Compound & Symmetry & Case & Theory & Remark & ω$_{max}$(Γ) [1/cm] & lab value \\
\hline
ZnO & R3m & - & r2SCAN & without LO-TO splitting & 557 & ZnO (P63mc): highest zone-centre phonon = 551.7 cm⁻¹ (single crystal, 10 K, inelastic neutron scattering) \\
MnPtCu$_2$ & I4/mmm & uniaxial strain ε = +1.5% along [110] & r2SCAN & without LO-TO splitting & 237 & - \\
In$_2$Cr$_3$O$_8$ & C2/m & - & r2SCAN+U & has imaginary modes; without LO-TO splitting & 680 & - \\
Ba$_2$ReO$_5$ & Pnma & - & r2SCAN & without LO-TO splitting & 799 & - \\